1. monoclinic PZT 50/50 (space group Cm): GW (G0W0@r2SCAN) calculated band gap 4.32 eV
2. InGaAl2O6 (space group C2/c), electrons: HSE06 + SOC peak thermoelectric power factor per relaxation time at 300 K 2.5 ×10¹⁰ W/(m K² s), peak thermoelectric power factor per relaxation time at 600 K 6.9 ×10¹⁰ W/(m K² s), peak thermoelectric power factor per relaxation time at 900 K 12 ×10¹⁰ W/(m K² s)
3. trigonal Hf2TiS2Se4 (space group P3m1): LDA calculated band gap 0.00 eV
4. hexagonal TiFe6Ge6 (space group P6/mmm): r²SCAN (remark: may be too low, without LO-TO splitting) phonon cutoff frequency 340 cm-1
5. FeB-type zirconium monogermanide: r²SCAN mean linear expansion coefficient α at 100 K 5.9 ×10⁻⁶ K⁻¹, mean linear expansion coefficient α at 200 K 8.6 ×10⁻⁶ K⁻¹, mean linear expansion coefficient α at 300 K 9.3 ×10⁻⁶ K⁻¹, mean linear expansion coefficient α at 400 K 9.6 ×10⁻⁶ K⁻¹, mean linear expansion coefficient α at 500 K 9.8 ×10⁻⁶ K⁻¹, mean linear expansion coefficient α at 700 K 10.0 ×10⁻⁶ K⁻¹
6. orthorhombic PtZn (space group Pmmn): SevenNet-l3i5 (machine-learned potential) atomic volume 15.1 Å3/atom; vs experiment: PtZn (P4/mmm): volume 14.40 Å³/atom (diffraction)
7. NbMo2O6 (space group P42nm): r2SCAN+U atomic volume 11.8 Å3/atom
8. orthorhombic Cs2MnSiO4 (space group Cmc21): r2SCAN+U net spin moment 0.00 μ_B/atom
9. TaPd4Cu (space group C2/m): r²SCAN density of states at the Fermi level 0.41 per eV per atom
10. tetragonal LAO (space group I4/mcm): HSE06 calculated direct band gap 5.02 eV, calculated band gap in the presence of spin-orbit coupling 4.94 eV; vs experiment: LaAlO3 (R-3c): band gap 5.6 eV (single crystal, optical measurement)
11. triclinic CuNiF5 (space group P-1): r²SCAN Cu–F nearest-neighbor distance 1.82 Å, Ni–F nearest-neighbor distance 1.85 Å
12. tetragonal La3YCu4 (space group P4/mmm): r²SCAN EFG tensor eigenvalue Vzz for Y 4.44 ×10²¹ V/m², EFG asymmetry parameter η at the Y site 0.00